DFT results

Formula	Symmetry	System	Functional	Remark	Result	experiment
Y2PdO4	Pbca	-	r2SCAN	-	mean Bader charge (Y) 2.22 e; mean Bader charge (Pd) 0.78 e; mean Bader charge (O) -1.30 e	-
V6Si5	Ibam	-	r2SCAN	-	energy of formation -0.6 eV/atom	formation enthalpy = -557 kJ/mol
C6H8O5	P2/c	P = 1 GPa	MACE-MPA-0+D3(BJ) (machine-learned potential)	doubtful: it relaxed to a cell whose proportions differ from the given one's by over 8%	volume 9 Å³/atom	C6H8O5 (P2/c) at ambient pressure: volume = 8.54 Å³/atom (203 K, diffraction)
wurtsalt ZnZrN2	P3m1	-	DD-RSH-CAM	-	calculated band gap 3.5 eV	-
Sr3SbN	P63/mmc	positive charge carriers (holes)	r²SCAN + SOC	-	highest power factor over relaxation time (with a coefficient of at least 100 microvolt per K, 300 K) 2.4 ×10¹⁰ W/(m K² s); highest power factor over relaxation time (with a coefficient of at least 100 microvolt per K, 600 K) 7.0 ×10¹⁰ W/(m K² s); highest power factor over relaxation time (with a coefficient of at least 100 microvolt per K, 900 K) 15 ×10¹⁰ W/(m K² s)	-
ZnAs2	I4122	-	r2SCAN	-	lowest optical phonon at the zone centre (negative if imaginary) 74.04 cm⁻¹; mean lattice thermal conductivity at 300 K 4.496 W/(m K); lattice thermal conductivity across the c axis at 300 K 3.653 W/(m K); lattice thermal conductivity along the c axis at 300 K 6.182 W/(m K); mean lattice thermal conductivity at 300 K with a single isotope of each element 4.538 W/(m K)	-
Sc2TeN	P4/mmm	-	r2SCAN	-	elastic constant C13 34.11 GPa; elastic constant C33 231.6 GPa; elastic constant C44 42.77 GPa; Poisson's ratio (Hill average) 0.234; longitudinal speed of sound in a polycrystal 6.036 km/s; transverse speed of sound in a polycrystal 3.555 km/s	-
Y3Cu	Immm	-	r2SCAN	-	resistivity times mean free path along worst axis 26.9 ×10⁻¹⁶ Ω m²	-
C12H8AuN5O3	C2	(001) plane strained biaxially by +0.75%	HSE06+D3(BJ)	-	calculated band gap 2.4 eV	-
CsPN2	Fd-3m	-	MACE-MPA-0 (machine-learned potential)	-	lowest optical phonon at the zone centre (negative if imaginary) 136.3 cm⁻¹	-
TlDySe2	R-3m	at 600 kelvin	r²SCAN+rVV10	-	frequency below which heat is carried in 100 nm grains (50%) 52 cm-1; frequency below which heat is carried in 100 nm grains (90%) 146 cm-1	-
TaTe2	P-6m2	-	r²SCAN+rVV10	-	magnetisation 0.10 T; spin polarisation at Fermi level -17 %	-
Mn5GaSi	P4/nmm	-	r2SCAN	-	density 6.55 g/cm³; energy above competing phases 51 meV/atom; cohesive energy 3.58 eV/atom; states at Fermi level 0.39 per eV per atom	-
Ba2Cu3S5	Cmmm	-	OFR2	-	density of states within about 0.2 eV of the Fermi level 0.327 states/eV per atom	-
CuSbOSe	Aem2	-	r²SCAN shifted to the HSE06 gap	-	calculated onset above band gap 0.52 eV; onset of direct absorption at 10 per μm 2.43 eV; direct absorption at 589 nm 1.8 per μm; efficiency of an ideal solar cell 0.5 μm thick by direct absorption 16.8 %	-
Ca2Ir5B4	Fmmm	193Ir Mössbauer spectroscopy	r2SCAN	-	mean isomer shift against Ir metal 0.28 mm/s	-